tetragonal LaCuAs$_2$ (space group I4/mmm) by r2SCAN → plasma frequency 4.83 eV, v$_F$,rms 9.61 ×10⁵ m/s, bulk resistivity × electron mean free path 22.5 ×10⁻¹⁶ Ω m², smallest principal plasma frequency 0.89 eV, highest plasma frequency ω$_p$ in any direction 5.89 eV, resistivity × MFP along the best axis 15.2 ×10⁻¹⁶ Ω m²
hexagonal Sr$_5$Sb$_3$ (space group P6$_3$/mcm) by r2SCAN+rVV10 → plasma frequency 0.34 eV, v$_F$,rms 2.13 ×10⁵ m/s, smallest principal plasma frequency 0.21 eV, highest plasma frequency ω$_p$ in any direction 0.50 eV, resistivity × MFP along the best axis 549 ×10⁻¹⁶ Ω m², spin polarization P of the electric current -36 %
La5PdSn2 (space group Pbam) by r2SCAN → plasma frequency 1.54 eV, v$_F$,rms 2.05 ×10⁵ m/s, bulk resistivity × electron mean free path 45.1 ×10⁻¹⁶ Ω m², smallest principal plasma frequency 1.07 eV, highest plasma frequency ω$_p$ in any direction 2.15 eV, resistivity × MFP along the best axis 24.7 ×10⁻¹⁶ Ω m²
Ca2LaY (space group P4mm) by r2SCAN → plasma frequency 1.96 eV, v$_F$,rms 3.09 ×10⁵ m/s, bulk resistivity × electron mean free path 41.3 ×10⁻¹⁶ Ω m², smallest principal plasma frequency 1.43 eV, highest plasma frequency ω$_p$ in any direction 2.18 eV, resistivity × MFP along the best axis 32.4 ×10⁻¹⁶ Ω m²
orthorhombic Ti$_6$CoIr$_5$ (space group Cmmm) by r2SCAN → plasma frequency 3.94 eV, v$_F$,rms 3.32 ×10⁵ m/s, bulk resistivity × electron mean free path 12.1 ×10⁻¹⁶ Ω m², smallest principal plasma frequency 3.62 eV, highest plasma frequency ω$_p$ in any direction 4.43 eV, resistivity × MFP along the best axis 10.4 ×10⁻¹⁶ Ω m²
La2CuGa4Al3 (space group P-4m2) by r2SCAN → plasma frequency 3.25 eV, v$_F$,rms 5.92 ×10⁵ m/s, bulk resistivity × electron mean free path 30.4 ×10⁻¹⁶ Ω m², smallest principal plasma frequency 2.19 eV, highest plasma frequency ω$_p$ in any direction 3.67 eV, resistivity × MFP along the best axis 25.1 ×10⁻¹⁶ Ω m²
hexagonal KSn$_2$ (space group P6$_3$/mmc) by r2SCAN → plasma frequency 5.05 eV, v$_F$,rms 8.57 ×10⁵ m/s, bulk resistivity × electron mean free path 17.0 ×10⁻¹⁶ Ω m², smallest principal plasma frequency 4.61 eV, highest plasma frequency ω$_p$ in any direction 5.26 eV, resistivity × MFP along the best axis 16.2 ×10⁻¹⁶ Ω m²
orthorhombic In (space group Cmcm) by r2SCAN → plasma frequency 9.87 eV, v$_F$,rms 15.1 ×10⁵ m/s, bulk resistivity × electron mean free path 7.89 ×10⁻¹⁶ Ω m², smallest principal plasma frequency 9.19 eV, highest plasma frequency ω$_p$ in any direction 10.31 eV, resistivity × MFP along the best axis 7.14 ×10⁻¹⁶ Ω m² [experiment: In (I4/mmm): plasma energy = 10.9 eV (unrestricted Drude plus two-Lorentz fit)]
orthorhombic HfCo (space group Cmcm) by r2SCAN → plasma frequency 2.60 eV, v$_F$,rms 3.58 ×10⁵ m/s, bulk resistivity × electron mean free path 28.5 ×10⁻¹⁶ Ω m², smallest principal plasma frequency 1.09 eV, highest plasma frequency ω$_p$ in any direction 3.38 eV, resistivity × MFP along the best axis 17.8 ×10⁻¹⁶ Ω m²
Pd3AuGa2 (space group Ibam) by r2SCAN → plasma frequency 5.22 eV, v$_F$,rms 8.12 ×10⁵ m/s, bulk resistivity × electron mean free path 15.2 ×10⁻¹⁶ Ω m², smallest principal plasma frequency 5.11 eV, highest plasma frequency ω$_p$ in any direction 5.29 eV, resistivity × MFP along the best axis 15.0 ×10⁻¹⁶ Ω m²
Ca3Pd4Si4 (space group Immm) by r2SCAN → plasma frequency 4.24 eV, v$_F$,rms 5.77 ×10⁵ m/s, bulk resistivity × electron mean free path 16.6 ×10⁻¹⁶ Ω m², smallest principal plasma frequency 3.04 eV, highest plasma frequency ω$_p$ in any direction 4.99 eV, resistivity × MFP along the best axis 12.2 ×10⁻¹⁶ Ω m²
Ti8Si (space group I4/mmm) by r2SCAN → plasma frequency 2.94 eV, v$_F$,rms 1.99 ×10⁵ m/s, bulk resistivity × electron mean free path 12.4 ×10⁻¹⁶ Ω m², smallest principal plasma frequency 2.90 eV, highest plasma frequency ω$_p$ in any direction 3.01 eV, resistivity × MFP along the best axis 11.8 ×10⁻¹⁶ Ω m²
Hf8FeZn2 (space group C2/m) by r2SCAN → plasma frequency 2.17 eV, v$_F$,rms 2.43 ×10⁵ m/s, bulk resistivity × electron mean free path 27.4 ×10⁻¹⁶ Ω m², smallest principal plasma frequency 1.87 eV, highest plasma frequency ω$_p$ in any direction 2.47 eV, resistivity × MFP along the best axis 22.6 ×10⁻¹⁶ Ω m²
Ti2Ni9In (space group P4/mmm) by r2SCAN → plasma frequency 2.41 eV, v$_F$,rms 2.43 ×10⁵ m/s, bulk resistivity × electron mean free path 25.8 ×10⁻¹⁶ Ω m², smallest principal plasma frequency 2.24 eV, highest plasma frequency ω$_p$ in any direction 2.49 eV, resistivity × MFP along the best axis 24.1 ×10⁻¹⁶ Ω m²
orthorhombic La$_2$SiN$_3$ (space group Cmce) by r2SCAN → plasma frequency 3.21 eV, v$_F$,rms 4.40 ×10⁵ m/s, bulk resistivity × electron mean free path 21.9 ×10⁻¹⁶ Ω m², smallest principal plasma frequency 2.66 eV, highest plasma frequency ω$_p$ in any direction 3.60 eV, resistivity × MFP along the best axis 17.6 ×10⁻¹⁶ Ω m²
tetragonal SrZn$_2$Ge$_2$ (space group P4/nmm) by r2SCAN → plasma frequency 5.19 eV, v$_F$,rms 10.3 ×10⁵ m/s, bulk resistivity × electron mean free path 20.8 ×10⁻¹⁶ Ω m², smallest principal plasma frequency 1.62 eV, highest plasma frequency ω$_p$ in any direction 6.25 eV, resistivity × MFP along the best axis 14.7 ×10⁻¹⁶ Ω m²
orthorhombic Fe$_{14}$CoGa (space group Cmmm) by r2SCAN → plasma frequency 4.80 eV, v$_F$,rms 4.92 ×10⁵ m/s, bulk resistivity × electron mean free path 12.8 ×10⁻¹⁶ Ω m², smallest principal plasma frequency 4.68 eV, highest plasma frequency ω$_p$ in any direction 5.02 eV, resistivity × MFP along the best axis 10.8 ×10⁻¹⁶ Ω m²
monoclinic Ba$_4$RhSn (space group C2/c) by r2SCAN → plasma frequency 1.46 eV, v$_F$,rms 3.07 ×10⁵ m/s, bulk resistivity × electron mean free path 77.4 ×10⁻¹⁶ Ω m², smallest principal plasma frequency 1.18 eV, highest plasma frequency ω$_p$ in any direction 1.88 eV, resistivity × MFP along the best axis 53.3 ×10⁻¹⁶ Ω m²
tetragonal MgNi$_2$Al$_9$ (space group I4$_1$/amd) by r2SCAN → plasma frequency 3.77 eV, v$_F$,rms 6.05 ×10⁵ m/s, bulk resistivity × electron mean free path 22.2 ×10⁻¹⁶ Ω m², smallest principal plasma frequency 3.64 eV, highest plasma frequency ω$_p$ in any direction 3.83 eV, resistivity × MFP along the best axis 21.6 ×10⁻¹⁶ Ω m²
hexagonal ZrCoGa (space group P$\bar{6}$2m) by r2SCAN → plasma frequency 2.49 eV, v$_F$,rms 2.48 ×10⁵ m/s, bulk resistivity × electron mean free path 21.7 ×10⁻¹⁶ Ω m², smallest principal plasma frequency 2.08 eV, highest plasma frequency ω$_p$ in any direction 3.16 eV, resistivity × MFP along the best axis 15.1 ×10⁻¹⁶ Ω m²
tetragonal ZrTi$_2$AuO (space group P4/mmm) by r2SCAN → plasma frequency 2.00 eV, v$_F$,rms 2.44 ×10⁵ m/s, bulk resistivity × electron mean free path 32.2 ×10⁻¹⁶ Ω m², smallest principal plasma frequency 1.88 eV, highest plasma frequency ω$_p$ in any direction 2.22 eV, resistivity × MFP along the best axis 28.4 ×10⁻¹⁶ Ω m²
tetragonal Ba$_2$Ag$_4$Zn$_3$Sn (space group P$\bar{4}$m2) by r2SCAN → plasma frequency 3.66 eV, v$_F$,rms 5.37 ×10⁵ m/s, bulk resistivity × electron mean free path 21.9 ×10⁻¹⁶ Ω m², smallest principal plasma frequency 2.76 eV, highest plasma frequency ω$_p$ in any direction 4.03 eV, resistivity × MFP along the best axis 17.8 ×10⁻¹⁶ Ω m²
TaNbGaC (space group P-3m1) by r2SCAN → plasma frequency 4.69 eV, v$_F$,rms 5.58 ×10⁵ m/s, bulk resistivity × electron mean free path 13.7 ×10⁻¹⁶ Ω m², smallest principal plasma frequency 2.69 eV, highest plasma frequency ω$_p$ in any direction 5.42 eV, resistivity × MFP along the best axis 10.5 ×10⁻¹⁶ Ω m²
hexagonal Zr$_4$InPN$_2$ (space group P$\bar{6}$m2) by r2SCAN → plasma frequency 3.00 eV, v$_F$,rms 4.48 ×10⁵ m/s, bulk resistivity × electron mean free path 25.8 ×10⁻¹⁶ Ω m², smallest principal plasma frequency 2.75 eV, highest plasma frequency ω$_p$ in any direction 3.13 eV, resistivity × MFP along the best axis 24.5 ×10⁻¹⁶ Ω m²